Computed values

We ran r2SCAN on VCrN [P3̄1m, no. 162] and found that its unit-cell parameter a is 4.819 angstrom, its lattice parameter c is 8.846 angstrom, its density is 6.549 g cm⁻³ and its mean nearest-neighbour distance is 1.941 angstrom. When post-perovskite MgGeO₃ [Cmcm, no. 63] is calculated with HSE06, the unit-cell parameter a is 2.804 angstrom, the unit-cell parameter b is 9.334 angstrom, the lattice parameter c is 6.920 angstrom, the density is 5.315 g cm⁻³ and the mean nearest-neighbour distance is 1.925 angstrom. Experimentally, MgGeO3 (ilmenite, R-3) has a density of 4.97 g/cm³. We ran r2SCAN on TlSe-type TlS and found that its unit-cell parameter a is 7.878 angstrom and its lattice parameter c is 6.911 angstrom. In experiments on it, a = 7.79, c = 6.8 Å (TlSe type (B37), tetragonal, X-ray diffraction). We ran r2SCAN on Au replacing Rh (Au_Rh) (site 4 of 4) in RuRh₇Pt₄ [P3̄m1, no. 164] (14.3% Au doping) and found that its unit-cell parameter a is 2.730 angstrom, its lattice parameter c is 27.05 angstrom, its ⟨d_NN⟩ (dopant site, 12-fold coordination) is 2.810 angstrom and its volumetric strain based on volume per atom is 2.151 %. When BaCaBiBr [R3̄m, no. 166] is calculated with HSE06, the unit-cell parameter a is 5.305 angstrom, the lattice parameter c is 39.30 angstrom, the density is 4.851 g cm⁻³, the mean nearest-neighbour distance is 3.241 angstrom and the separation of the closest pair of atoms is 3.207 angstrom. We ran r2SCAN on In₂Ga₂PSb₃ [Cm, no. 8] and found that its unit-cell parameter a is 7.573 angstrom, its unit-cell parameter b is 4.372 angstrom and its lattice parameter c is 28.79 angstrom. We ran r2SCAN on NbIrCo₂ [P4/mmm, no. 123] ((110)-plane biaxial strain: +1.6%) and found that its unit-cell parameter a is 3.742 angstrom, its lattice parameter c is 3.755 angstrom, its density is 12.73 g cm⁻³, its mean nearest-neighbour distance is 2.613 angstrom, its shortest Ir–X distance (X in the first shell) is 2.613 angstrom and its longest Ir–neighbour distance in the first coordination sphere is 2.678 angstrom. When Zr₃GeO₈ [I4̄2m, no. 121] (at p = 3 GPa) is calculated with HSE06, the unit-cell parameter a is 4.984 angstrom, the lattice parameter c is 10.39 angstrom, the density is 6.100 g cm⁻³, the mean nearest-neighbour distance is 1.934 angstrom, the shortest O–X distance (X in the first shell) is 1.768 angstrom and the longest O–neighbour distance in the first coordination sphere is 2.156 angstrom. As measured, Zr3GeO8 (I-42m) at ambient pressure has a = 5.005, c = 10.55 Å (neutron diffraction). When Ti₂TaW₅ [C2/m, no. 12] ((001)-plane biaxial strain: +3%) is calculated with r2SCAN, the unit-cell parameter a is 5.692 angstrom, the unit-cell parameter b is 9.257 angstrom, the lattice parameter c is 5.387 angstrom, the density is 14.98 g cm⁻³, the mean nearest-neighbour distance is 2.691 angstrom and the shortest Ta–X distance (X in the first shell) is 2.694 angstrom. We ran r2SCAN on Bi replacing Pb (Bi_Pb) (site 2 of 2) in AcFePb₂O₆ [R3, no. 146] (1/6 substitution) and found that its unit-cell parameter a is 5.799 angstrom, its lattice parameter c is 15.49 angstrom, its ⟨d_NN⟩ (dopant site, 6-fold coordination) is 2.377 angstrom and its volumetric strain based on volume per atom is -0.923 %. When YSi [P2₁/m, no. 11] is calculated with r2SCAN, the unit-cell parameter a is 4.286 angstrom, the unit-cell parameter b is 3.839 angstrom, the lattice parameter c is 5.697 angstrom, the density is 4.473 g cm⁻³, the mean nearest-neighbour distance is 2.727 angstrom and the Y–neighbour distance averaged over the 7 closest atoms is 3.012 angstrom. Experiment gives YSi (Cmcm) a density of 4.53 g/cm³ (X-ray). We ran HSEsol on bcc Cs and found that its unit-cell parameter a is 6.127 angstrom. When Cs (Im-3m) is measured, a = 6.062 Å (bcc). When AuGa2 [Fm-3m] is calculated with PBE+D3, the unit-cell parameter a is 6.117 angstrom. Experiment gives AuGa2 (Fm-3m) a = 6.075 Å (fluorite type). When RuB [P-6m2] is calculated with r2SCAN, the unit-cell parameter a is 2.860 angstrom and the lattice parameter c is 2.847 angstrom. Measurements on RuB (P-6m2) find a = 2.851, c = 2.855 Å (experimental value quoted from the source's ref. 10). When Zr replacing Ta (Zr_Ta) in TaNb₂Mo₃ [Cmm2, no. 35] (1/4 substitution) is calculated with r2SCAN, the unit-cell parameter a is 3.213 angstrom, the unit-cell parameter b is 4.656 angstrom, the lattice parameter c is 13.51 angstrom, the ⟨d_NN⟩ (dopant site, 8-fold coordination) is 2.813 angstrom and the volumetric strain based on volume per atom is 0.827 %. When monoclinic NiP₂ is calculated with r2SCAN+rVV10, the unit-cell parameter a is 6.413 angstrom, the unit-cell parameter b is 5.571 angstrom, the lattice parameter c is 5.589 angstrom and the lattice angle β is 119.30 deg. As measured, NiP2 (C2/c) has a = 6.374, b = 5.616, c = 5.629 Å (single crystal, 100 K, single-crystal X-ray diffraction, on the paper's own axes).